[MACE-MPA-0 (machine-learned potential)] MnCu2TeO6 (space group R3, rhombohedral): Voigt–Reuss–Hill shear modulus = 19.34 GPa, modulus of elasticity (Hill average) = 55.59 GPa, C11 = 196.5 GPa, C12 = 150.6 GPa, C13 = 105.4 GPa, C33 = 208.4 GPa
[r²SCAN] Hf2NiPd (space group C2/m): G = 42.7 GPa, elastic modulus (E) = 118 GPa, ν = 0.38, density = 12.6 g/cm3, bulk modulus (K) = 160 GPa, AU = 3.7
[r2SCAN+rVV10] C8H8Cu3I3N6S (space group P-1, triclinic): mean atomic volume = 13.7 Å^3/atom
[HSE] SrB2S4 (space group Cccm, orthorhombic): calculated min. direct gap = 3.524 eV, total-energy difference E − E_R-3 = -25.51 meV/atom
[AM05] HfTaNbN3 (space group P3m1): near-Fermi-level density of states (DOS, window half-width ≈ 0.2 eV) = 0.410 states/eV per atom
[r2SCAN + SOC] half-Heusler ScAuSn (remark: The undoped crystal's own electrons and holes change the coefficient by 10 μV/K or more up to 10¹⁹ per cm³ at 300 K, up to 10²⁰ at 600 K and up to 10²⁰ at 900 K, and the second set's often at heavier doping and lower temperature too. Those values, of which some even have their sign reversed, hang on the gap, and on giving electrons and holes the same relaxation time. r2SCAN usually makes a gap too narrow. HSE06 gives these bands a gap of 0.17 eV): undoped Seebeck coefficient α at 300 K (scattering rate ∝ DOS) = 88 μV/K, undoped Seebeck coefficient α at 600 K (scattering rate ∝ DOS) = 53 μV/K, undoped Seebeck coefficient α at 900 K (scattering rate ∝ DOS) = 40 μV/K
[EAM (force field)] CoPt4Fe3 (space group I4/mmm) (remark: not the ground state): Debye temperature from elastic wave velocities = 273.3 K
[r2SCAN with HSE06 band edges] MgCoBO4 (space group Pnma, orthorhombic), point defect Pr_Mg: ZPL for capture of a valence-band hole (initial charge state 0) = 3.27 eV, structural relaxation energy after a defect of charge 0 captures a hole = 0.45 eV, mean phonon energy ħω for hole capture at q = 0 = 77 meV, HR factor S, lower limit (h⁺ capture, charge state 0) = 5.8, classical activation energy for non-radiative capture of a hole by the defect with charge 0 = 4.43 eV, Eem (radiative h⁺ capture, initial charge 0) = 2.82 eV
[r2SCAN+rVV10] Nd (0001) (P63/mmc) grown on NdAlO3 (0001) (R-3c) (remark: this method failed a lab check: work of separation): interfacial work of separation = 2.14 J m⁻²
[HSE06+D3(BJ)] C7H13ClN2O5 (space group P21/c, monoclinic), [001], [010] shear strain component = +3.6%: calculated band gap = 6.34 eV
[HSE] Ba4ZnTiTa2O12 (space group P4/mmm, tetragonal): calculated band gap = 2.84 eV
[r²SCAN] Nb2Cu2Be15 (space group R-3m, rhombohedral): calculated band gap = 0.00 eV
[r²SCAN] SrNiSn4 (space group Cmcm, orthorhombic): ρλ figure of merit along the worst transport axis = 16.3 ×10⁻¹⁶ Ω m²
[PET-OMat-S (machine-learned potential)] Sr2PtI (space group P21/m, monoclinic): bulk modulus B = 28 GPa
[r²SCAN] YMg5Rh2 (space group Immm, orthorhombic) (remark: metallic, and in good metals electrons carry most of the heat): K/G = 2.55, longitudinal sound velocity = 4.88 km/s, sound velocity vT (shear mode) = 2.48 km/s, mean acoustic wave velocity = 2.77 km/s, θ_Debye = 302 K, minimum phonon thermal conductivity = 0.73 W/m·K
[r²SCAN] Zr2Rh2In3 (space group C2/m, monoclinic): real relative permittivity (n² − k²) at 633 nm = 1.5, dielectric loss factor ε″ at 633 nm wavelength = 20
[r²SCAN] SrCaCuGe2Si (space group Fmmm, orthorhombic): electric field gradient Vzz at Ge = 7.01 ×10²¹ V/m², electric field gradient asymmetry η at the germanium nucleus = 0.24, Ge quadrupolar coupling constant CQ (absolute value) = 33.2 MHz, frequency of the uppermost Ge NQR line = 5.51 MHz, electric field gradient Vzz at Si = 2.44 ×10²¹ V/m², electric field gradient asymmetry η at the silicon nucleus = 0.69
[HSE] C12H8Cl5NO (space group P-1, triclinic): calculated smallest direct gap = 4.28 eV, calculated SOC-corrected band gap = 4.17 eV
[r²SCAN] Sc3RhSi3 (space group Pnma, orthorhombic): single-crystal elastic constant C44 = 89.4 GPa, single-crystal elastic constant C55 = 90.5 GPa, single-crystal elastic constant C66 = 87.5 GPa
[optB88-vdW] Sr (space group Fm-3m): C33 = 15.8 GPa, C44 = 15.6 GPa, C66 = 15.6 GPa; vs measured: C44 9.9 GPa (from measured phonon spectra)
[r2SCAN+DMFT at 600 K] TiVN2 (space group Fd-3m, cubic), double counting: following, bands: r2scan, kelvin: 600: minimum of the magnetic-ion character at the VBM and at the CBM (DMFT, 0 if gapless or if the gap is set by a wide band) = 0.00 %
[PBE0] MgCd2Hg2Te5 (space group Cm): calculated band gap = 1.62 eV
[r²SCAN] Sr2Pd5Cu5 (space group Pmmm, orthorhombic): interband part of Im ε(ω) at a photon energy of 3 eV = 10, interband part of Im ε(ω) at a photon energy of 5 eV = 4.5
[r²SCAN] Ca2IrPtGe4 (space group Amm2): single-crystal elastic constant C11 = 117 GPa, single-crystal elastic constant C12 = 104 GPa, single-crystal elastic constant C13 = 36.2 GPa, single-crystal elastic constant C22 = 174 GPa, single-crystal elastic constant C23 = 51.1 GPa, single-crystal elastic constant C33 = 90.6 GPa
[r²SCAN] Bi2MgHfO6 (space group R3), at 300 K: a-axis lattice thermal conductivity of a single 100 nm grain = 1.9 W/m·K, κL along b in a single 100 nm grain = 1.9 W/m·K, lattice contribution to the thermal conductivity along c within one grain of size 100 nm = 1.7 W/m·K
[r2SCAN + SOC] CaBi2O5 (space group Cmcm, orthorhombic) (remark: The undoped crystal's own electrons and holes change the coefficient by 10 μV/K or more up to 10²¹ per cm³ at 300 K, up to 10²¹ at 600 K and up to 10²¹ at 900 K, and the second set's often at heavier doping and lower temperature too. Those values, of which some even have their sign reversed, hang on the overlap, and on giving electrons and holes the same relaxation time. r2SCAN can close a real gap. HSE06 gives these bands no gap): intrinsic electrical conductivity in the a direction divided by the relaxation time at 300 K = 430 ×10¹⁸ per Ω m s, intrinsic electrical conductivity in the a direction divided by the relaxation time at 600 K = 430 ×10¹⁸ per Ω m s, intrinsic electrical conductivity in the a direction divided by the relaxation time at 900 K = 430 ×10¹⁸ per Ω m s, relaxation-time-normalized electrical conductivity of the undoped crystal parallel to the b axis at 300 K = 9.9 ×10¹⁸ per Ω m s, relaxation-time-normalized electrical conductivity of the undoped crystal parallel to the b axis at 600 K = 10 ×10¹⁸ per Ω m s, relaxation-time-normalized electrical conductivity of the undoped crystal parallel to the b axis at 900 K = 11 ×10¹⁸ per Ω m s
[r²SCAN] BaZr4(AsO4)6 (space group R-3, rhombohedral): ΔE_hull = 0.0 meV/atom, cohesive energy (E_coh) = 5.48 eV per atom, density = 3.90 g/cm3
[r2SCAN+rVV10] Fr2PoBr4Cl2 (space group I4/mmm): electric field gradient Vzz at Fr = -1.63 ×10²¹ V/m², electric field gradient asymmetry η at the francium nucleus = 0.00, electric field gradient Vzz at Po = 19.7 ×10²¹ V/m², electric field gradient asymmetry η at the polonium nucleus = 0.00, electric field gradient Vzz at Br = 32.5 ×10²¹ V/m², electric field gradient asymmetry η at the bromine nucleus = 0.03
[r2SCAN+rVV10] PN4H8I (space group P4/nbm, tetragonal): K/G = 2.64, longitudinal sound velocity = 3.01 km/s, sound velocity vT (shear mode) = 1.51 km/s, mean acoustic wave velocity = 1.69 km/s, θ_Debye = 220 K, minimum phonon thermal conductivity = 0.64 W/m·K
[r²SCAN] Li2ClF (space group P4/nmm): average partial charge on lithium by Bader partitioning = 0.91 e, average partial charge on chlorine by Bader partitioning = -0.90 e, average partial charge on fluorine by Bader partitioning = -0.93 e
[HSE] KTeOF3 (space group P42/n, tetragonal): calculated band gap = 5.74 eV
[r2SCAN+rVV10] KGdHgTe3 (space group Cmcm, orthorhombic): ΔE_hull = 10 meV/atom, cohesive energy (E_coh) = 3.38 eV per atom, density = 6.39 g/cm3, SOC-corrected formation energy = -1.141 eV per atom